rhombohedral H3SBr in R3m, #160 by BEEF-vdW (remark: doubtful: it relaxed to a cell whose proportions differ from the given one's by over 8%) → volume 18 Å³ per atom
monoclinic ScGe2SbTe5 in Cm, #8 by optB88-vdW → volume 32 Å³ per atom
orthorhombic SrGa2S2Se2 in Cccm, #66 by r2SCAN → volume 26 Å³ per atom
orthorhombic YPt2B2 in Fddd, #70 by r2SCAN → volume 15 Å³ per atom
trigonal Zr2O in P-3m1, #164 by r2SCAN → volume 16 Å³ per atom
orthorhombic Na5LiTePo2 in Imm2, #44 by r2SCAN → volume 32 Å³ per atom
rhombohedral CdGeP2 in R3m, #160 by PBEsol → volume 23 Å³ per atom [measured: CdGeP2 (I-42d): volume 22.15 Å³/atom (diffraction)]
Cu7Ag in Fm-3m by r2SCAN → volume 12 Å³ per atom
orthorhombic YSc2Ni in Pnma, #62 by r2SCAN → volume 23 Å³ per atom
monoclinic Pb3(SeO3)2Cl2 in C2/c, #15 by r2SCAN → volume 19 Å³ per atom
tetragonal NiAu8 in I4/mmm, #139 by PBEsol → volume 16 Å³ per atom
tetragonal LiAlBr4 in I-4, #82 by r2SCAN+rVV10 → volume 30 Å³ per atom
monoclinic BaSr3Au4Pb4 in C2/m, #12 by vdW-DF2 → volume 34 Å³ per atom
L12 VCo3 by WC → volume 10 Å³ per atom [measured: VCo3 (P6/mmm): volume 11.21 Å³/atom (diffraction)]
orthorhombic Ti3Os in Immm, #71 by PBEsol → volume 15 Å³ per atom
orthorhombic BaCdGeSe4 in Ama2, #40 by r2SCAN+rVV10 → volume 30 Å³ per atom
MoPt2 in Immm by r2SCAN → volume 15 Å³ per atom [measured: volume 14.77 Å³/atom (diffraction)]
tetragonal Pt5CuAl4 in P4/mmm, #123 by PBEsol → volume 14 Å³ per atom
trigonal Sc2Ru4Al3 in P-3m1, #164 by r2SCAN → volume 15 Å³ per atom
tetragonal CrVN in P4/nmm, #129 by r2SCAN → volume 10 Å³ per atom
tetragonal La2Rh4GeSb3 in P-4m2, #115 by r2SCAN → volume 21 Å³ per atom
rhombohedral HgAl4As4S in R3m, #160 by PET-OMAD-S (machine-learned potential) → volume 23 Å³ per atom
hexagonal IrGa2 in P-62m, #189 by r2SCAN → volume 15 Å³ per atom [measured: IrGa2 (Cmcm): volume 15.32 Å³/atom (diffraction)]
rhombohedral BeCd4S2Se3 in R3m, #160 by PBEsol → volume 25 Å³ per atom